DFT (r2SCAN) predicts that Hf2MnFeIr2Al2 (space group P-4m2, No. 115) has an energy above hull of 60 meV/atom, a cohesive energy of 5.96 eV/atom, a states at Fermi level of 0.59 per eV per atom, an unenhanced Sommerfeld coefficient of 11.04 mJ/(mol K²), a density of 12.25 g/cm³ and a formation energy with spin-orbit coupling of -0.705 eV/atom. DFT (r2SCAN) predicts that La6RuGe2 (space group P-62m) has an energy above hull of 57 meV/atom, a cohesive energy of 4.77 eV/atom, a states at Fermi level of 0.77 per eV per atom, an unenhanced Sommerfeld coefficient of 16.38 mJ/(mol K²) and a density of 6.98 g/cm³. DFT (r2SCAN) gives La6Y5Mg (space group Immm) an energy above hull of 51 meV/atom, a cohesive energy of 3.80 eV/atom, a states at Fermi level of 1.05 per eV per atom, an unenhanced Sommerfeld coefficient of 29.8 mJ/(mol K²) and a density of 5.14 g/cm³. DFT (r2SCAN) predicts that Y3Ir2Sn4 (space group C2/m, No. 12) has an energy above hull of 88 meV/atom, a cohesive energy of 5.14 eV/atom, a states at Fermi level of 0.41 per eV per atom, an unenhanced Sommerfeld coefficient of 8.64 mJ/(mol K²), a density of 8.81 g/cm³ and a formation energy with spin-orbit coupling of -0.725 eV/atom. DFT-PBEsol gives Ag2Se (space group P212121, No. 19) a lowest optical phonon at the zone centre (negative if imaginary) of 30.75 cm⁻¹, a mean linear thermal expansion coefficient at 300 K of 18.75 10⁻⁶/K, a mean Grüneisen parameter at 300 K of 1.800, a heat capacity at constant pressure at 300 K of 75.33 J/(mol K) and an entropy at 298.15 K of 142.80 J/(mol K). When it is measured, the linear thermal expansion coefficient is 35.4 10⁻⁶/K (α, orthorhombic, 298 K), the heat capacity is 81.76 J/(mol K) (298 K) and the standard entropy is 150.3 J/(mol K) (298 K). PBEsol+DMFT predicts that V3NiN (space group Pm-3m, No. 221) (in the V3PtN lattice) has an electronic heat capacity coefficient γ of 18.875 mJ/(mol K²). DFT (r2SCAN) predicts that AlNbO4 (space group P2/c, No. 13) has a mean linear thermal expansion coefficient at 300 K of 4.355 10⁻⁶/K, a mean Grüneisen parameter at 300 K of 0.966, a heat capacity at constant pressure at 300 K of 104.70 J/(mol K) and an entropy at 298.15 K of 83.10 J/(mol K). Experiment gives AlNbO4 (C2/m) a heat capacity of 98.88 J/(mol K) (polycrystal, 273 K, DSC). r2SCAN+rVV10, harmonic gives Ti4Cd2N (space group Fd-3m) a ratio of the lowest phonon gap's upper edge to its lower (1 if there is no gap) by r2SCAN of 1.03, a zero-point energy by r2SCAN of 41.2 meV per atom and a vibrational entropy at 298 K by r2SCAN of 196.7 J/(mol K). DFT (r2SCAN) predicts that Sr2Cu4InGa3 (space group P-4m2, No. 115) has an energy above hull of 67 meV/atom, a cohesive energy of 3.31 eV/atom, a states at Fermi level of 0.45 per eV per atom, an unenhanced Sommerfeld coefficient of 10.7 mJ/(mol K²) and a density of 6.39 g/cm³. DFT (r2SCAN) predicts that VP (space group P-6m2) has a mean linear thermal expansion coefficient at 300 K of 7.337 10⁻⁶/K, a mean Grüneisen parameter at 300 K of 1.435, a heat capacity at constant pressure at 300 K of 42.58 J/(mol K) and an entropy at 298.15 K of 38.00 J/(mol K). DFT (r2SCAN) predicts that TiS (space group I41md, No. 109) has an energy above hull of 9 meV/atom, a cohesive energy of 5.46 eV/atom, a states at Fermi level of 0.05 per eV per atom, an unenhanced Sommerfeld coefficient of 0.24 mJ/(mol K²) and a density of 4.48 g/cm³. Experimentally, TiS (hexagonal, P63/mmc) has a density of 4.46 g/cm³ (theoretical density). DFT (r2SCAN) predicts that body-centered cubic V has a mean linear thermal expansion coefficient at 300 K of 8.145 10⁻⁶/K, a mean Grüneisen parameter at 300 K of 1.562, a heat capacity at constant pressure at 300 K of 24.65 J/(mol K) and an entropy at 298.15 K of 30.61 J/(mol K). In the lab, it shows a linear thermal expansion coefficient of 8.3 10⁻⁶/K (286 to 373 K), a Grüneisen parameter of 1.36 (bcc), a heat capacity of 24.7 J/(mol K) (293 K) and a standard entropy of 28.95 J/(mol K) (298 K). DFT (r2SCAN) gives Cu7Zn5 (space group Cm, No. 8) an energy above hull of 26 meV/atom, a cohesive energy of 2.96 eV/atom, a states at Fermi level of 0.27 per eV per atom, an unenhanced Sommerfeld coefficient of 7.6 mJ/(mol K²) and a density of 8.67 g/cm³. DFT (r2SCAN) gives Mg3Rh2IrIn3 (space group P-62m, No. 189) an energy above hull of 75 meV/atom, a cohesive energy of 3.77 eV/atom, a states at Fermi level of 0.44 per eV per atom, an unenhanced Sommerfeld coefficient of 9.36 mJ/(mol K²), a density of 8.62 g/cm³ and a formation energy with spin-orbit coupling of -0.401 eV/atom. r2SCAN+rVV10 gives TaNbCS2 (space group P3m1, No. 156) an energy above hull of 31 meV/atom, a cohesive energy of 6.86 eV/atom, a states at Fermi level of 0.28 per eV per atom, an unenhanced Sommerfeld coefficient of 3.25 mJ/(mol K²), a density of 7.24 g/cm³ and a formation energy with spin-orbit coupling of -1.065 eV/atom. PBEsol+DMFT predicts that BaNb4O6 (space group P4/mmm, No. 123) has an electronic heat capacity coefficient γ of 8.18 mJ/(mol K²).